Simulation summary

| compound | space group | system | measured | method | remark | result |
|---|---|---|---|---|---|---|
| Nb2FePdSn2 | I-42d, tetragonal | - | - | r2SCAN | - | C11 256 GPa; C12 116 GPa; C13 109 GPa; C33 265 GPa; C44 67.7 GPa; C66 58.5 GPa |
| C12H6Li2O4 | P21/c, monoclinic | N_O, site 4e at 0.08 0.04 0.69 | - | r2SCAN+rVV10 with HSE06 band edges | - | N_unpaired (q = 0) 1; N_unpaired (q = -1) 0.00 |
| AgHS | Aem2, orthorhombic | +0.75% biaxial strain in the (100) plane | - | HSE06+D3 | - | calculated energy gap 3.0 eV |
| C24H20BNa | I-42m | - | - | r2SCAN+rVV10 | - | B quadrupolar coupling magnitude 0.087 MHz; maximum boron nuclear quadrupole resonance (NQR) frequency 0.044 MHz |
| CuAu5 | Amm2, orthorhombic | - | - | r2SCAN | - | free-carrier plasma frequency 8.16 eV; RMS Fermi velocity 12.2 ×10⁵ m/s; bulk resistivity × electron mean free path 9.18 ×10⁻¹⁶ Ω m²; ħω_p,min 7.79 eV; Drude plasma energy (maximum over directions) 8.41 eV; product of bulk resistivity and mean free path (ρ0λ) along the optimal axis 8.56 ×10⁻¹⁶ Ω m² |
| a-La0.2Al0.2O0.6 | - | Si_O | - | HSE06 | this method missed its lab check; a learned potential made the glass; often inside a band | SD of vertical charge transition level from E_VBM across defect sites (q: 0 → -1) 0.10 eV |
| GdC2 | I4/mmm | - | - | r2SCAN | - | interband imaginary permittivity ε″ at 0.5 eV 27; interband imaginary permittivity ε″ at 0.75 eV 25; interband imaginary permittivity ε″ at 1 eV 7.0; interband imaginary permittivity ε″ at 1.25 eV 3.0; interband imaginary permittivity ε″ at 1.5 eV 1.6; interband imaginary permittivity ε″ at 2 eV 3.7 |
| Ir3Si4 | Pnma | at 300 K | - | r2SCAN | - | frequency at which the normalised accumulated lattice thermal conductivity reaches 50% 63 cm-1; frequency at which the normalised accumulated lattice thermal conductivity reaches 90% 138 cm-1 |
| KLaVS4 | P-1 | - | - | r2SCAN+rVV10 shifted to the HSE06 gap | - | calculated absorption threshold measured from the band-gap energy 0.11 eV; direct absorption edge (α = 10 μm⁻¹) 1.96 eV; α_dir(589 nm) 20 per μm; photovoltaic efficiency limit of a 0.5 μm film from direct optical transitions 23.4 % |
| La2MgRh3Ga4 | P-4m2 | - | - | r2SCAN | - | free-carrier plasma frequency 3.86 eV; RMS Fermi velocity 3.91 ×10⁵ m/s; bulk resistivity × electron mean free path 13.7 ×10⁻¹⁶ Ω m²; ħω_p,min 2.20 eV; Drude plasma energy (maximum over directions) 4.46 eV; product of bulk resistivity and mean free path (ρ0λ) along the optimal axis 10.4 ×10⁻¹⁶ Ω m² |
| In3PAs2 | Pmm2, orthorhombic | - | In3PAs2 (alloy, F-43m): band gap 0.7 eV (0 K, transmission edge and photoluminescence) | HSE06 | - | calculated energy gap 0.7 eV |
| Ti2RhCu | P4/mmm, tetragonal | - | - | r2SCAN | - | width of the hyperbolic region 0.00 eV; avg. Im ε_inter for λ from 800 to 2500 nm 47 |
| WPt2Ni | I4/mmm | (100) surface, 5.7 Å film | - | LDA | doubtful: it includes the strain energy of another functional's geometry | surface energy γ 3.4 J/m^2 |
| Hf2BiSb | P4mm, tetragonal | - | - | r2SCAN | - | mean Bader effective charge QB of Hf 1.14 e; mean Bader effective charge QB of Bi -1.03 e; mean Bader effective charge QB of Sb -1.25 e |
| Cd3HgZn2Te6 | P3m1, trigonal | at 0.5 GPa | - | HSE06 | - | calculated minimum direct band gap 1.107 eV |
| CdZnO2 | P21, monoclinic | - | - | r2SCAN | - | 4d orbital population per Cd atom (occupied states) 9.9; mean energy of the filled cadmium 4d states measured from the valence band edge -6.97 eV; 3d orbital population per Zn atom (occupied states) 9.9; mean energy of the filled zinc 3d states measured from the valence band edge -4.66 eV; 2p orbital population per O atom (occupied states) 5.3; mean energy of the filled oxygen 2p states measured from the valence band edge -2.44 eV |
| BaBi2Al2O7 | R32, rhombohedral | - | - | r2SCAN | - | bulk elastic modulus 57 GPa |
| zinc-blende BeSe | F-43m, cubic | V_Se | - | r2SCAN with HSE06 band edges | - | free-to-bound emission linewidth at 300 K (electron capture in charge state +2) 0.42 eV |
| BaAu2GeS4 | C2221, orthorhombic | at 300 K | - | r2SCAN | - | median MFP of heat-carrying phonons 14 nm; median velocity of the phonons responsible for heat conduction 1.3 km/s; median lifetime of heat-carrying phonons 12 ps |
| sodalite-type Ca4Al6O13 | - | conduction electrons | - | HSE06 + spin-orbit coupling | - | S at carrier concentration 1e+18 cm⁻³ and T = 300 K -398 μV K⁻¹; S at carrier concentration 1e+19 cm⁻³ and T = 300 K -208 μV K⁻¹; S at carrier concentration 1e+20 cm⁻³ and T = 300 K -66 μV K⁻¹ |
| marcasite-type RuAs2 | Pnnm | - | - | r2SCAN + spin-orbit coupling | The undoped crystal's own electrons and holes change the coefficient by 10 μV/K or more up to 10¹⁸ per cm³ at 600 K and up to 10²⁰ at 900 K, and the second set's often at heavier doping and lower temperature too. Those values hang on the gap, and on giving electrons and holes the same relaxation time. r2SCAN usually makes a gap too narrow. HSE06 gives these bands a gap of 0.97 eV | σa/τ (undoped, 300 K) 6.2e-05 ×10¹⁸ per Ω m s; σa/τ (undoped, 600 K) 0.056 ×10¹⁸ per Ω m s; σa/τ (undoped, 900 K) 0.68 ×10¹⁸ per Ω m s; undoped electrical conductivity over relaxation time along the b axis at 300 K 3.6e-05 ×10¹⁸ per Ω m s; undoped electrical conductivity over relaxation time along the b axis at 600 K 0.033 ×10¹⁸ per Ω m s; undoped electrical conductivity over relaxation time along the b axis at 900 K 0.47 ×10¹⁸ per Ω m s |
| YCu2Al9 | I41/amd, tetragonal | - | - | r2SCAN | - | free-carrier plasma frequency 4.54 eV; RMS Fermi velocity 5.52 ×10⁵ m/s; bulk resistivity × electron mean free path 14.2 ×10⁻¹⁶ Ω m²; ħω_p,min 3.99 eV; Drude plasma energy (maximum over directions) 5.47 eV; product of bulk resistivity and mean free path (ρ0λ) along the optimal axis 10.0 ×10⁻¹⁶ Ω m² |
| Sc8In2Ga | Immm, orthorhombic | - | - | r2SCAN | - | μ0M 0.23 T; spin polarisation P(EF) 35 % |
| YNiHgGe2 | I-4m2 | +2.25% biaxial strain in the (001) plane | - | r2SCAN | - | mean atomic volume 19 Å³/atom |